Q: What does HSE06 give for GaSbO₄ (I4₁md)?
A: The computed smallest valence-to-conduction band separation at the same k-point is 2.94 eV and the density is 6.60 g/cm3.
Measurements on GaSbO4 (tetragonal, P42/mnm) find a density of 6.57 g/cm³.

Task: estimate the r²SCAN+rVV10 with independent particles and HSE06's gap result for LiSnTeI (P4/mmm) (gap: HSE06, wavelength: 589, thickness: 500).
Answer: high-frequency dielectric constant ε∞ in the independent-particle approximation 24.58

Q: What does HSE06 give for PbCO₃ (Pmmn)?
A: The computed smallest valence-to-conduction band separation at the same k-point is 5.15 eV.
In the lab, PbCO3 (Pnma) shows a band gap of 4.4 eV.

Task: estimate the DD-RSH-CAM with spin-orbit coupling result for GaSe (P-6m2).
Answer: computed energy band gap 2.18 eV
In the lab, GaSe (P-6m2) shows a band gap of 1.94 eV (band-edge photoluminescence peak).